First-principles data

We ran DFT-PBEsol on rock-salt OSr and found that its mean linear expansion coefficient α at 300 K is 12.80 ×10⁻⁶ K⁻¹, its thermodynamic Grüneisen parameter γth at 300 K is 1.639, its constant-pressure heat capacity at 300 K is 45.74 J/(mol K) and its third-law entropy at 298.15 K is 54.68 J/(mol K). Experimentally, it has a linear thermal expansion coefficient of 14.2 10⁻⁶/K (rock salt), a Grüneisen parameter of 1.74, a heat capacity of 10.77 cal/(mol K) (298 K) and a standard entropy of 55.58 J/(mol K) (298.15 K).
We ran DFT-PBEsol on YTlTe2 (R-3m) and found that its lowest optical phonon frequency at Γ (imaginary shown as negative) is 46.87 cm^-1, its mean linear expansion coefficient α at 300 K is 17.90 ×10⁻⁶ K⁻¹, its linear thermal expansivity normal to the c-axis at 300 K is 14.88 ×10⁻⁶ K⁻¹, its linear thermal expansion coefficient parallel to the c axis at 300 K is 23.93 ×10⁻⁶ K⁻¹, its thermodynamic Grüneisen parameter γth at 300 K is 1.553 and its constant-pressure heat capacity at 300 K is 100.40 J/(mol K).
We ran PET-OMAD-S (machine-learned potential) on ZrSiSe (P4/nmm) and found that its lowest optical phonon frequency at Γ (imaginary shown as negative) is 109.1 cm^-1, its mean linear expansion coefficient α at 300 K is 9.522 ×10⁻⁶ K⁻¹, its thermodynamic Grüneisen parameter γth at 300 K is 1.460, its constant-pressure heat capacity at 300 K is 69.15 J/(mol K) and its third-law entropy at 298.15 K is 82.56 J/(mol K).
When the zirconium lead boride Zr5Pb3B (P6_3/mcm) is calculated with PET-MAD, by thermodynamic integration, the m.p. (universal ML force field) is 2145 K, the heat of fusion by a universal potential is 376.2 kJ/mol and the ΔV_fus/V from a universal MLIP is 10.8 %.
We ran PET-OMAD-S (machine-learned potential) on the Mo-W compound MoW2 (I4/mmm) and found that its lowest optical phonon frequency at Γ (imaginary shown as negative) is 143.8 cm^-1, its mean linear expansion coefficient α at 300 K is 5.263 ×10⁻⁶ K⁻¹, its linear thermal expansivity normal to the c-axis at 300 K is 5.214 ×10⁻⁶ K⁻¹, its linear thermal expansion coefficient parallel to the c axis at 300 K is 5.361 ×10⁻⁶ K⁻¹, its thermodynamic Grüneisen parameter γth at 300 K is 1.788 and its constant-pressure heat capacity at 300 K is 71.31 J/(mol K).
We ran PET-OMAD-S (machine-learned potential) on rock-salt YSe (Fm-3m) and found that its mean linear expansion coefficient α at 300 K is 9.153 ×10⁻⁶ K⁻¹, its thermodynamic Grüneisen parameter γth at 300 K is 1.228, its constant-pressure heat capacity at 300 K is 48.22 J/(mol K) and its third-law entropy at 298.15 K is 73.90 J/(mol K).
When zinc-blende ZnSe (F-43m) is calculated with DFT-PBEsol, the mean linear expansion coefficient α at 300 K is 7.315 ×10⁻⁶ K⁻¹, the thermodynamic Grüneisen parameter γth at 300 K is 0.821, the constant-pressure heat capacity at 300 K is 47.54 J/(mol K) and the third-law entropy at 298.15 K is 72.32 J/(mol K). Measurements on ZnSe (F-43m) find a linear thermal expansion coefficient of 7 10⁻⁶/K (cubic), a Grüneisen parameter of 0 (zincblende, low-temperature limit, from thermal expansion), a heat capacity of 48.4 J/(mol K) (Kodak Irtran 4) and a standard entropy of 16.8 cal/(mol K) (298 K).
When RbBF4 (R3m) is calculated with r2SCAN, harmonic, the r2SCAN ratio of the top to the bottom of the first phonon gap (1 if gapless) is 2.33, the r2SCAN zero-point vibrational energy is 71.5 meV/atom, the entropy of lattice vibrations at 298 K at the r2SCAN level is 181.2 J/(mol K) and the harmonic heat capacity at 298 K by r2SCAN is 108.6 J/(mol K).
When Ge2PbSi (P-4m2) is calculated with PET-OMAD-S (machine-learned potential), the lowest optical phonon frequency at Γ (imaginary shown as negative) is 49.61 cm^-1, the mean linear expansion coefficient α at 300 K is 7.413 ×10⁻⁶ K⁻¹, the thermodynamic Grüneisen parameter γth at 300 K is 0.816, the constant-pressure heat capacity at 300 K is 93.24 J/(mol K) and the third-law entropy at 298.15 K is 149.08 J/(mol K).
When the titanium nitride TiN is calculated with DFT-PBEsol, the mean linear expansion coefficient α at 300 K is 6.520 ×10⁻⁶ K⁻¹, the thermodynamic Grüneisen parameter γth at 300 K is 1.785, the constant-pressure heat capacity at 300 K is 37.24 J/(mol K) and the third-law entropy at 298.15 K is 29.42 J/(mol K). Experimentally, it has a linear thermal expansion coefficient of 9.4 10⁻⁶/K (B1-NaCl), a heat capacity of 37.2 J/(mol K) (300 K) and a standard entropy of 7.24 cal/(mol K) (S(298.15 K) - S(0 K)).
When the Pd-Pt-Bi compound PdPtBi4 (P4/mmm) is calculated with PBEsol, harmonic, the PBEsol first phonon gap edge ratio (upper/lower, 1 if gapless) is 1, the zero-point vibrational energy calculated with PBEsol is 16.1 meV/atom and the PBEsol vibrational entropy S_vib at 298 K is 291.6 J/(mol K).
When zinc-blende AlP (F-43m) is calculated with DFT (LDA), the mean linear expansion coefficient α at 300 K is 2.735 ×10⁻⁶ K⁻¹, the thermodynamic Grüneisen parameter γth at 300 K is 0.435, the constant-pressure heat capacity at 300 K is 41.14 J/(mol K) and the third-law entropy at 298.15 K is 42.14 J/(mol K). As measured, it has a linear thermal expansion coefficient of 4.5 10⁻⁶/K (300 K), a heat capacity of 42 J/(mol K) (298 K) and a standard entropy of 47.3 J/(mol K) (zincblende, 298.15 K).
We ran DFT (LDA) on Heusler Ga2LiRh and found that its lowest optical phonon frequency at Γ (imaginary shown as negative) is 172.7 cm^-1, its mean linear expansion coefficient α at 300 K is 13.84 ×10⁻⁶ K⁻¹, its thermodynamic Grüneisen parameter γth at 300 K is 1.918, its constant-pressure heat capacity at 300 K is 93.44 J/(mol K) and its third-law entropy at 298.15 K is 125.64 J/(mol K).
We ran PET-OMAD-S (machine-learned potential) on the Sr-Hg compound SrHg (Pm-3m) and found that its mean linear expansion coefficient α at 300 K is 25.01 ×10⁻⁶ K⁻¹, its thermodynamic Grüneisen parameter γth at 300 K is 1.728, its constant-pressure heat capacity at 300 K is 51.24 J/(mol K) and its third-law entropy at 298.15 K is 108.54 J/(mol K).
When LaO6SbTi (P312) is calculated with PBEsol, quasi-harmonic to first order, at constant pressure, the isobaric heat capacity Cp at 300 K (PBEsol) is 174.6 J/(mol K).
When the lithium thallium oxide LiTlO (P3m1) is calculated with r2SCAN+rVV10, harmonic, at constant volume, the harmonic heat capacity at 298 K by r2SCAN is 65.1 J/(mol K).
When rhombohedral FOY (R-3m) is calculated with PET-OMAD-S (machine-learned potential), the lowest optical phonon frequency at Γ (imaginary shown as negative) is 132.3 cm^-1, the mean linear expansion coefficient α at 300 K is 13.79 ×10⁻⁶ K⁻¹, the thermodynamic Grüneisen parameter γth at 300 K is 2.141, the constant-pressure heat capacity at 300 K is 64.05 J/(mol K) and the third-law entropy at 298.15 K is 63.84 J/(mol K).
We ran a learned potential, harmonic, on a structure that the potential relaxed and DFT didn't on the Ga-Al compound GaAl2 (R-3m) and found that its edge ratio ν_high/ν_low of the lowest-lying vibrational band gap predicted by an ML potential (1 for a gapless spectrum) is 1, its zero-point energy from a machine-learned potential is 31.8 meV/atom and its harmonic lattice entropy at 298 K from ML force field phonons is 100.2 J/(mol K).
We ran DFT-PBEsol on L10 IrNb and found that its lowest optical phonon frequency at Γ (imaginary shown as negative) is 150.9 cm^-1, its mean linear expansion coefficient α at 300 K is 7.060 ×10⁻⁶ K⁻¹, its linear thermal expansivity normal to the c-axis at 300 K is 7.338 ×10⁻⁶ K⁻¹, its linear thermal expansion coefficient parallel to the c axis at 300 K is 6.503 ×10⁻⁶ K⁻¹, its thermodynamic Grüneisen parameter γth at 300 K is 2.303 and its constant-pressure heat capacity at 300 K is 49.54 J/(mol K).
We ran PBEsol, harmonic, at constant volume on the lithium rhodium antimonide LiRh2Sb (Fm-3m) (element: Sb) and found that its constant-volume heat capacity at 298 K (PBEsol, harmonic approximation) is 89.6 J/(mol K).
When CsCl-type CsBr (Pm-3m) is calculated with PET-OMAD-S (machine-learned potential), the mean linear expansion coefficient α at 300 K is 52.04 ×10⁻⁶ K⁻¹, the thermodynamic Grüneisen parameter γth at 300 K is 2.231, the constant-pressure heat capacity at 300 K is 54.70 J/(mol K) and the third-law entropy at 298.15 K is 115.16 J/(mol K). When it is measured, the linear thermal expansion coefficient is 46.1 10⁻⁶/K (CsCl structure, 300 K, X-ray), the Grüneisen parameter is 2 (283 K), the heat capacity is 52.2 J/(mol K) (298.15 K) and the standard entropy is 113.05 J/(mol K) (298 K).
When NbWB2 (Amm2) is calculated with PBEsol, quasi-harmonic to first order, at constant pressure, the isobaric heat capacity Cp at 300 K (PBEsol) is 75.6 J/(mol K).
When Sc4AgRh3 (Im-3m) is calculated with PET-OMAD-S (machine-learned potential), the mean linear expansion coefficient α at 300 K is 11.57 ×10⁻⁶ K⁻¹, the thermodynamic Grüneisen parameter γth at 300 K is 1.884, the constant-pressure heat capacity at 300 K is 192.48 J/(mol K) and the third-law entropy at 298.15 K is 273.84 J/(mol K).
We ran a learned potential, harmonic, at constant volume, on a structure that the potential relaxed and DFT didn't on the cesium rubidium sodium selenide CsRb2NaSe2 (Cmcm) (element: Cs) and found that its harmonic heat capacity at 298 K by a learned potential is 147.0 J/(mol K).
We ran PET-OMAD-S (machine-learned potential) on rock-salt BrNa and found that its mean linear expansion coefficient α at 300 K is 40.69 ×10⁻⁶ K⁻¹, its thermodynamic Grüneisen parameter γth at 300 K is 1.658, its constant-pressure heat capacity at 300 K is 51.56 J/(mol K) and its third-law entropy at 298.15 K is 86.88 J/(mol K). Measurements on it find a linear thermal expansion coefficient of 43 10⁻⁶/K (NaCl type), a Grüneisen parameter of 1.72, a heat capacity of 51.2 J/(mol K) (cubic, 298 K) and a standard entropy of 83.7 J/(mol K) (B1, 298 K).
We ran PET-OMAD-S (machine-learned potential) on the Cu-Al compound CuAl3 (Cmmm) and found that its lowest optical phonon frequency at Γ (imaginary shown as negative) is 83.51 cm^-1, its mean linear expansion coefficient α at 300 K is 22.65 ×10⁻⁶ K⁻¹, its thermodynamic Grüneisen parameter γth at 300 K is 2.383, its constant-pressure heat capacity at 300 K is 95.92 J/(mol K) and its third-law entropy at 298.15 K is 121.40 J/(mol K).
We ran PBEsol, harmonic on delafossite LaCuO2 (R-3m) (element: Cu) and found that its PBEsol first phonon gap edge ratio (upper/lower, 1 if gapless) is 1.03, its zero-point vibrational energy calculated with PBEsol is 49.8 meV/atom, its PBEsol vibrational entropy S_vib at 298 K is 111.6 J/(mol K), its constant-volume heat capacity at 298 K (PBEsol, harmonic approximation) is 84.0 J/(mol K), its average Cu vibrational frequency (PBEsol) is 159 cm^-1 and its one-dimensional root mean square displacement of copper atoms at 298 K (PBEsol) is 0.122 Å.
We ran PET-OMAD-S (machine-learned potential) on ordered Sc0.5Al0.5N (P3m1) and found that its lowest optical phonon frequency at Γ (imaginary shown as negative) is 199.3 cm^-1, its mean linear expansion coefficient α at 300 K is 2.868 ×10⁻⁶ K⁻¹, its thermodynamic Grüneisen parameter γth at 300 K is 0.588, its constant-pressure heat capacity at 300 K is 34.68 J/(mol K) and its third-law entropy at 298.15 K is 28.36 J/(mol K).
When ordered Mg0.5Cd0.5Ag (Fm-3m) is calculated with PET-OMAD-S (machine-learned potential), the lowest optical phonon frequency at Γ (imaginary shown as negative) is 92.28 cm^-1, the mean linear expansion coefficient α at 300 K is 22.57 ×10⁻⁶ K⁻¹, the thermodynamic Grüneisen parameter γth at 300 K is 2.421, the constant-pressure heat capacity at 300 K is 50.46 J/(mol K) and the third-law entropy at 298.15 K is 84.44 J/(mol K).
When C2NTaZr2 (P-3m1) is calculated with DFT-PBEsol, the third-law entropy at 298.15 K is 110.04 J/(mol K).
We ran r2SCAN, harmonic on O7SbSm3 (Amm2) and found that its r2SCAN ratio of the top to the bottom of the first phonon gap (1 if gapless) is 1.03, its r2SCAN zero-point vibrational energy is 60.6 meV/atom and its entropy of lattice vibrations at 298 K at the r2SCAN level is 244 J/(mol K).
We ran PET-OMat, harmonic, at constant volume, on a structure that the potential relaxed and DFT didn't on the lithium silver fluoride LiAgF3 (Pca2_1) and found that its harmonic heat capacity at 298 K by a learned potential is 110.0 J/(mol K).